According to r2SCAN+U, K3Cu2FeCl9 (space group P-3m1) has a cell volume per atom of 23.1 A^3/atom. At the SevenNet-0 (machine-learned potential) level, TaNb2Si2C5 (space group P3m1) shows a cell volume per atom of 12.7 A^3/atom. At the DFT-HSE06 level, KAg2SbSe4 (space group I-42m) (biaxially strained by -0.5% in the (100) plane) shows a cell volume per atom of 29.6 A^3/atom. According to r2SCAN+U, Pu7SiCl12 (space group R-3) has a cell volume per atom of 32.5 A^3/atom. According to r2SCAN+rVV10, C6H6N2O2 (space group P21/c) has a cell volume per atom of 8.7 A^3/atom. Experimentally, it has a volume of 10.03 Å³/atom (298 K, diffraction). At the r2SCAN+rVV10 level, francium rhenium bromide (Fr2ReBr6) (space group Fm-3m) shows a cell volume per atom of 34.7 A^3/atom. According to DFT-r2SCAN, a random alloy of LaCu1.5Rh0.5Si2 (space group I4/mmm) has a cell volume per atom of 17.2 A^3/atom. At the DFT-r2SCAN level, Tm2OS2 (space group P2_1/c) shows a cell volume per atom of 18.3 A^3/atom. At the r2SCAN+rVV10 level, gallium tin oxide (Ga2Sn2O3) (space group Cmm2) shows a cell volume per atom of 16.6 A^3/atom. According to DFT-PBEsol, barium lead gold arsenide (BaPbAu2As2) (space group P-3m1) (biaxially strained by +1.6% in the (11-20) plane) has a cell volume per atom of 25.0 A^3/atom. At the PET-OMAD-S (machine-learned potential) level, lithium beryllium silicide (Li2BeSi) (space group F-43m) shows a cell volume per atom of 11.6 A^3/atom. At the r2SCAN+SOC level, SrCaLa2Pt intermetallic (space group P4/mmm) shows a cell volume per atom of 39.3 A^3/atom. According to DFT-r2SCAN, thorium bismuth nitride (Th3Bi2N2) (space group C2/m) has a cell volume per atom of 25.7 A^3/atom. According to r2SCAN+U, Ni2FeAsO6 (space group R3) has a cell volume per atom of 9.7 A^3/atom. At the TM level, AlVW intermetallic (space group P3m1) shows a cell volume per atom of 14.6 A^3/atom. According to r2SCAN+U, Fe2Mo3O12 (space group Pbcn) has a cell volume per atom of 16.6 A^3/atom.